First-principles data

tetragonal PbTiO3(100) on a trigonal Pr2O2Se(01-11) substrate by r2SCAN+rVV10 -> work of separation 1.51 J/m², shortest distance across 1.96 Å, interface dipole 0.31 eV
GaUI4 [C2/m, monoclinic] by r2SCAN+rVV10 -> magnetic moment 0.50 μB/atom
pyrochlore indium germanate by MACE-MPA-0 (machine-learned potential) -> volume 10.9 Å³/atom [lab value: In2Ge2O7 (C2/m): volume = 12.73 Å³/atom (300 K, diffraction)]
BiAtBr4 [C2/c, monoclinic] by r2SCAN+rVV10 -> nearest neighbours (At–Br) 2.79 Å, nearest neighbours (Bi–Br) 2.82 Å
C7H3F2Sb [P21/m] by r2SCAN+D3(BJ) -> volume 12.8 Å³/atom
LiAg2PS4 [I-4] by DFT (r2SCAN) -> hole mass (in the ab plane) 1.0 m_e, hole mass (along c) 1.8 m_e
Ca2Cu2In [Immm, orthorhombic] by DFT (r2SCAN) -> electrons per atom (filled shells, Cu 3d) 9.8, band centre from the Fermi level (filled shells, Cu 3d) -2.97 eV, electrons per atom (filled shells, In 5s) 1.6, band centre from the Fermi level (filled shells, In 5s) -5.54 eV, electrons per atom (filled shells, In 5p) 3.4, band centre from the Fermi level (filled shells, In 5p) -1.82 eV
thortveitite-type indium disilicate by DFT (r2SCAN) -> calculated band gap 3.63 eV
Pr3P2 [R-3m, rhombohedral] by r2SCAN+rVV10 -> barrier to sliding 7.62 meV/Å², barrier to sliding, at the harder gap if there are two 7.62 meV/Å²
Zr4NiZn3 [P4/mmm, tetragonal] by DFT (r2SCAN) -> field gradient Vzz (Ni) -1.37 ×10²¹ V/m², field gradient's asymmetry (Ni) 0.00, quadrupole coupling size (Ni) 5.38 MHz, highest NQR line (Ni) 2.69 MHz
Pt4NiAlCo4 [Cmmm] by PET-OMat-S (machine-learned potential) -> bulk modulus 174 GPa
Ca2FeNi3Ge4 [P-4m2, tetragonal], (101) surface, terminated by 2 Ca, with NiGe beneath by DFT (r2SCAN) -> work function 2.33 eV